DFT results

| formula | symmetry | theory | average volume per atom [Å^3/atom] | lab value |
|---|---|---|---|---|
| BaRe₂O₈ | #12 | r²SCAN | 17.5 | - |
| face-centered cubic Li | - | PET-OMat-S (machine-learned potential) | 20.1 | volume = 21.35 Å³/atom (diffraction) |
| Co₂Os₃Ir₄C | #164 | GGA-PBEsol | 12.4 | - |
| LiFe2F6 | P1 | r2SCAN+U | 11.8 | LiFe2F6 (P42nm): volume = 11.34 Å³/atom (diffraction) |